Computed values

Task: estimate the r2SCAN+rVV10 result for YSc2Te4 in #12.
Answer: free-carrier plasma energy without interband screening 1.94 eV, unscreened plasma energy (minimum over polarisation directions) 1.10 eV, lowest plasmon energy 15.94 eV, solar absorptance αs (opaque) 70 %, light transmittance τv of a 10 nm layer 50 % and width of the energy range where the principal components of Re ε differ in sign 0.00 eV

Task: estimate the HSE06 hybrid DFT result for the (100) surface of ScRhCuSi2 in I-4m2 (5.7 Å film).
Answer: E_vac − EF 4.41 eV

Q: What does MACE-MPA-0 (machine-learned potential) give for SrPb2SnO in P4/mmm (on the lattice of Ba2SrSnO)?
A: The lowest Γ-point phonon frequency excluding acoustic modes (imaginary reported as negative) is -223.5 cm⁻¹.

Task: estimate the r2SCAN meta-GGA result for Cr2CoIr in P4/mmm.
Answer: plasma energy ħω_p 5.47 eV, root mean square (RMS) electron velocity on the Fermi surface 3.83 ×10⁵ m/s, product of electrical resistivity ρ and carrier mean free path λ 6.96 ×10⁻¹⁶ Ω m², lowest plasma frequency ωp 5.45 eV, Drude plasma energy (maximum over directions) 5.48 eV and ρλ product along the best axis 6.90 ×10⁻¹⁶ Ω m²

Q: What does HSE06 hybrid DFT give for barium calcium tungsten oxide in #148?
A: The calculated band gap is 4.36 eV.
As measured, Ba2CaWO6 (I4/m) has a band gap of 3.6 eV (powder, diffuse reflectance).

Q: What does r2SCAN with HSE06 band edges give for a Ca5Si3/Si(001) Schottky contact, with N segregated at the interface (remark: this method failed its lab check)?
A: The φBn is 0.76 eV and the φBp is 0.36 eV.

Q: What does HSE06 hybrid DFT give for Ga4SiO8 in #12?
A: The calculated minimum direct band gap is 4.615 eV.

Q: What does r2SCAN meta-GGA give for LaMg2InSi in #107?
A: The stiffness coefficient c11 is 93.4 GPa, the stiffness coefficient c12 is 40.2 GPa, the stiffness coefficient c13 is 42.5 GPa, the stiffness coefficient c33 is 90.3 GPa, the stiffness coefficient c44 is 39.7 GPa and the stiffness coefficient c66 is 45.2 GPa.

Task: estimate the r2SCAN meta-GGA result for SrGeWO6 in #149.
Answer: stiffness coefficient c11 250 GPa, stiffness coefficient c12 124 GPa, stiffness coefficient c13 57.8 GPa, stiffness coefficient c33 117 GPa, stiffness coefficient c44 40.7 GPa and stiffness coefficient c15 -21.3 GPa

Task: estimate the r2SCAN shifted to the HSE06 gap result for Na4MnGe2Se6 in C2.
Answer: calculated E_onset − Eg 0.16 eV, threshold energy for direct absorption of 10 per micrometer 3.14 eV, absorption coefficient at 589 nm from direct transitions 0.00 per μm and limiting efficiency of a 0.5-micrometre-thick solar cell based on the direct absorption spectrum 6.5 %

Task: estimate the r2SCAN+rVV10 result for C5H3AgBrNO3S in #15.
Answer: electron effective mass 2.70 m0

Q: What does r2SCAN meta-GGA give for Zr2TiSnO8 in #3?
A: The stiffness coefficient c44 is 58.3 GPa, the stiffness coefficient c55 is 104 GPa, the stiffness coefficient c66 is 87.2 GPa, the stiffness coefficient c15 is 0.4 GPa, the stiffness coefficient c25 is -11.5 GPa and the stiffness coefficient c35 is -0.3 GPa.

Q: What does HSE06 hybrid DFT give for MgBe4CN2 in R-3m?
A: The calculated band gap is 3.27 eV.

Q: What does r2SCAN meta-GGA give for Ti2Mn3Al in #194?
A: The partial DOS of Ti 3d states at EF per eV and Ti atom is 1.05, the partial DOS of Mn 3d states at EF per eV and Mn atom is 0.55 and the partial DOS of Al 3p states at EF per eV and Al atom is 0.25.

Task: estimate the r2SCAN meta-GGA result for Li4PdSnO6 in #5.
Answer: energy above the convex hull 0.0 meV per atom, atomization energy per atom 4.31 eV/atom, density 5.09 g/cm3 and formation energy per atom including spin-orbit coupling -1.754 eV/atom

Q: What does r2SCAN meta-GGA give for Rb4ZnSi2O7 in #2?
A: The energy above the convex hull is 63 meV per atom, the atomization energy per atom is 4.73 eV/atom and the density is 3.66 g/cm3.

Task: estimate the r2SCAN with spin–orbit coupling result for electrons in hexagonal WSi2 in P6222 (remark: The undoped crystal's own electrons and holes change the coefficient by 10 μV/K or more up to 10¹⁹ per cm³ at 300 K, up to 10²⁰ at 600 K and up to 10²⁰ at 900 K, and the second set's often at heavier doping and lower temperature too. Those values, of which some even have their sign reversed, hang on the gap, and on giving electrons and holes the same relaxation time. HSE06 gives these bands a gap of 0.41 eV).
Answer: (PF/τ)_max (300 K) 20 ×10¹⁰ W/(m K² s), (PF/τ)_max (600 K) 53 ×10¹⁰ W/(m K² s) and (PF/τ)_max (900 K) 77 ×10¹⁰ W/(m K² s)

Q: What does r2SCAN with HSE06 band edges give for a missing La atom (VLa) in La2OSeF2 in #166 (site 6c at 0 0 0.13)?
A: The photoluminescence linewidth at room temperature for recombination of a conduction-band electron with the defect in charge state +1 is 0.61 eV.

Q: What does r2SCAN meta-GGA give for Nb7B4C4 in Immm?
A: The superconducting gap parameter Δ is 0.079 meV, the relative spread of SC gap values is 240 %, the London penetration length is 61 nm, the superconducting coherence length is 1100 nm, the electronic heat capacity coefficient renormalised by electron-phonon coupling is 9.5 mJ/(K² mol of formula units) and the spin-summed Fermi-level DOS is 0.19 per eV per atom.

Q: What does HSE06 with spin–orbit coupling give for conduction electrons in Ba3Ga2O6 in #139?
A: The (PF/τ)_max (300 K) is 3.5 ×10¹⁰ W/(m K² s), the (PF/τ)_max (600 K) is 9.0 ×10¹⁰ W/(m K² s) and the (PF/τ)_max (900 K) is 14 ×10¹⁰ W/(m K² s).

Task: estimate the DFT-LDA result for MnFe3N4 in #42.
Answer: mean density of states in a window of roughly ±0.4 eV centred on EF 0.825 states/eV per atom

Q: What does DFT-LDA give for AgCs2GaF6 in #164?
A: The electron effective mass is 0.56 m0.

Q: What does r2SCAN meta-GGA give for neodymium zirconium oxide in #227 (at 300 K)?
A: The 50% quantile of the κL-weighted phonon frequency distribution for a 100 nm grain size is 59 cm⁻¹ and the 90% quantile of the κL-weighted phonon frequency distribution for a 100 nm grain size is 278 cm⁻¹.

Task: estimate the r2SCAN with spin–orbit coupling result for conduction electrons in CsAu3S2 in #164.
Answer: Seebeck coefficient at 600 K and a carrier concentration of 1e+18 cm⁻³ -574 μV K⁻¹, Seebeck coefficient at 600 K and a carrier concentration of 1e+19 cm⁻³ -382 μV K⁻¹, Seebeck coefficient at 600 K and a carrier concentration of 1e+20 cm⁻³ -216 μV K⁻¹ and Seebeck coefficient at 600 K and a carrier concentration of 1e+21 cm⁻³ -98 μV K⁻¹